Calculations on rock-salt germanium(II) telluride with r²SCANh yield an energy of formation of 0.02 eV per atom. In experiments on GeTe (R3m), the formation enthalpy is -49.6 kJ/mol (at 298 K).
With r2SCAN, we obtain for Zr3Rh7Si4 [C2/m] a states at the Fermi level per eV per atom of its element (Zr 4d) of 0.70, a states at the Fermi level per eV per atom of its element (Rh 4d) of 0.41 and a states at the Fermi level per eV per atom of its element (Si 3p) of 0.25.
With rVV10+SOC, we obtain for VSn2S2Se4 [P3m1] (using the TaSn2S2Se4 cell parameters) a net moment of 0.12 μB per atom.
With r²SCAN0, we obtain for InP (indium monophosphide) an elastic constant C33 of 108 GPa, an elastic constant C44 of 50.4 GPa and an elastic constant C66 of 50.4 GPa. Experimentally, it has a C44 of 46 GPa.